Computed values

Crystal; Symmetry; Case; experiment; Theory; Calculated energy band gap [eV]
tetragonal zircon bismuth vanadate; I41/amd, #141; -; -; HSE06; 3.67
NbLiB4; P6/mmm, #191; -; -; r2SCAN; 0.00
Al7Cu7Pt2; C2/m, #12; -; -; r2SCAN; 0.00
AlGaAsP; I212121, #24; -; -; HSE06; 2.18
Ga; Cmce; +1% uniaxial strain along [100], other dimensions held; unstrained Ga (Cmce): band gap = 0 eV (a metal, no gap); PBE; 0.00
Zr3N3ICl3; P-1; -; -; HSE06; 1.81
Ge3Si3N8; Imm2, #44; -; -; PBEsol; 1.99
AlBN2; P-4m2, #115; -; -; GW (G0W0@PBE); 4.52
zinc-blende BeSe; F-43m; +2.4% uniaxial strain along [110], other dimensions held; unstrained BeSe (adamantine, F-43m): band gap = 4.3 eV (300 K); SCAN; 3.02
hcp lanthanum; P63/mmc, #194; P = 2 GPa; La (phase not stated) at ambient pressure: band gap = 0 eV (a metal, no gap); PBE; 0.00
Fe8Mn2C; Cmmm, #65; -; -; r2SCAN; 0.00
AlMn3TlO8; R-3m, #166; -; -; HSE06; 2.90
YKS2; R-3m, #166; +0.75% equibiaxial strain in (0001); YKS2 (R-3m): band gap = 4.01 eV (doped, band edge in photoluminescence excitation); r2SCAN; 2.75
WZr2O6F2; Cmm2, #35; -; -; HSE06; 3.85
Li2ICl; P4/mmm; -; -; r2SCAN; 5.28
boron nitride (BN); F-43m, #216; +2% (001) biaxial strain, out-of-plane dimension fixed; unstrained BN (cubic, F-43m): band gap = 6.4 eV; PBEsol; 3.96
KBr2; C2/m; -; -; r²SCAN+rVV10; 2.26
UBN; Cmcm, #63; ISPIN = 1; -; r2SCAN; 0.00
PtZnLa2O6; R-3, #148; -; -; r2SCAN; 2.20
AlBNP; R3m; -; -; SCAN; 1.08
ThCa2Na2O5; C2/m, #12; -; -; HSE06; 5.34
HfCaRbF7; Cmcm, #63; -; -; HSE06; 8.79
Rh3La2Si5; Ibam, #72; -; band gap = 0 eV (oI40 (Co3Si5U2 type), a metal, no gap); r2SCAN; 0.00
scandium oxide (Sc2O3); P-3m1, #164; -; Sc2O3 (bixbyite, Ia-3): band gap = 6.3 eV; HSE06; 5.22